formula	symmetry	system	method	remark	result	experimental value
LaTiGe	P4/nmm	-	r2SCAN	-	log moment slope with log volume 0.28; hydrostatic bulk modulus 63.3 GPa	-
NiSnF<sub>4</sub>	P-1	-	Boltzmann equation in r2SCAN+U	without scattering by spins	ratio of the best direction's lattice thermal conductivity to the worst's at 300 K by the Boltzmann equation in r2SCAN+U 1.34; lattice thermal conductivity in its worst direction at 300 K by the Boltzmann equation in r2SCAN+U 1.18 W/(m K); mean lattice thermal conductivity at 300 K by the Boltzmann equation in r2SCAN+U 1.41 W/(m K); mean lattice thermal conductivity in r2SCAN+U at 300 K in grains of 20 nm 1.14 W/(m K)	-
ZrTiAl	P63/mmc	-	r2SCAN	-	volume 18.5 Å³ per atom	-
arsenic(III) telluride	P2<sub>1</sub>/c	-	r2SCAN+rVV10	-	density 5.73 g/cm³; energy above competing phases 23 meV/atom; cohesive energy 2.71 eV/atom	density 6.1 g/cm³; As2Te3 (C2/m): cohesive energy 2.64 eV per atom (heats of formation)
Ba<sub>2</sub>Pd<sub>3</sub>Ga<sub>4</sub>Ge	P-4m2	-	r2SCAN	-	density 7.29 g/cm³	-
WO(PO<sub>4</sub>)	P2<sub>1</sub>2<sub>1</sub>2<sub>1</sub>	-	r2SCAN+U	-	elastic constant (C44) 57.7 GPa; elastic constant (C55) 52.2 GPa; elastic constant (C66) 71.7 GPa	-
RbAuUSe<sub>2</sub>S	C2/m	-	r2SCAN+rVV10	-	hole mass (along b) 2.4 m_e	-
manganous oxide	P6<sub>3</sub>/m	-	r2SCAN+U	-	magnetic moment 0.00 μB per atom	-
amorphous Ge<sub>44</sub>Se<sub>44</sub>Te<sub>12</sub>	-	-	r2SCAN+rVV10	a learned potential made the glass	density 4.80 g/cm³	-
Ag4ZnAl2	R-3m	-	r2SCAN	-	electrons per atom (filled shells, Ag 4d) 9.8; band centre from the Fermi level (filled shells, Ag 4d) -5.58 eV; electrons per atom (filled shells, Zn 3d) 10; band centre from the Fermi level (filled shells, Zn 3d) -8.02 eV; electrons per atom (filled shells, Al 3p) 2.8; band centre from the Fermi level (filled shells, Al 3p) -3.37 eV	-
Sc2RuIr	Fm-3m	(110) surface, 9.0 Å film	PBEsol	-	work function 4.21 eV	-
La<sub>4</sub>GeTe<sub>2</sub>Se	P2/m	-	r2SCAN+rVV10	-	formation energy -1.81 eV per atom	-
SrBe<sub>13</sub>	Fm-3c	-	r2SCAN	-	formation energy -0.06 eV per atom	-
CoAuS<sub>2</sub>	P6<sub>3</sub>/mmc	-	r2SCAN	-	distance to the next valence band 0.00 eV	-
TiNiGa	P-62m	+0.5% equibiaxial strain in (10-10)	r2SCAN+SOC	-	volume 13.7 Å³ per atom	unstrained TiNiGa (P-62m): volume 14.08 Å³/atom (diffraction)
Ag<sub>2</sub>MgGeS<sub>4</sub>	Pc	-	HSE06	-	calculated least direct gap 2.57 eV	-
Ca<sub>3</sub>MgFe<sub>2</sub>(CO<sub>3</sub>)<sub>6</sub>	P-1	-	r2SCAN+U	-	mean phonon frequency (Ca) 209 cm-1; mean phonon frequency (Mg) 315 cm-1; mean phonon frequency (Fe) 198 cm-1; mean phonon frequency (C) 1014 cm-1; mean phonon frequency (O) 515 cm-1	-
L10 TiGa	P4/mmm	-	r2SCAN	-	plasma energy 5.1 eV; root mean square Fermi speed 0.50 ×10⁶ m/s; states of both spins at Fermi level 0.61 per eV per atom; electron phonon coupling lambda 0.34; transport electron phonon coupling 0.36; phonon energy below which half of the transport coupling lies 22 meV	-
Co(BrO<sub>4</sub>)<sub>2</sub>·6H<sub>2</sub>O	P-3m1	-	r2SCAN+rVV10	-	electron effective mass 0.85 electron masses	-
Sr<sub>2</sub>Hf<sub>3</sub>O<sub>8</sub>	C2/m	Al<sub>Hf</sub>, Wyckoff site 4h, x = 0, y = 0.26, z = 0.5	r2SCAN with HSE06 band edges	further charges may be stable	transition level above valence band (0/-1) 1.33 eV; transition level below conduction band (0/-1) 4.62 eV	-
(100) KLiZnTe<sub>2</sub> surface	I-4m2	13.0 Å thick	r2SCAN	-	calculated band gap 1.76 eV	-
Fe4O5F3	P-1	-	r2SCAN+U	-	volume 10.7 Å³ per atom	-
Bi<sub>9</sub>Si<sub>6</sub>O<sub>26</sub>	P1	-	HSE06	-	calculated band gap 1.92 eV	-
CsCdCuSe2	Cmme	-	HSE06	-	density 5.016 g/cm³; mean distance to the nearest neighbour 2.649 Å; lattice constant a 6.787 Å; lattice constant b 14.74 Å; lattice constant c 6.177 Å; mean distance from the Cd site to its 4 nearest neighbours 2.701 Å	-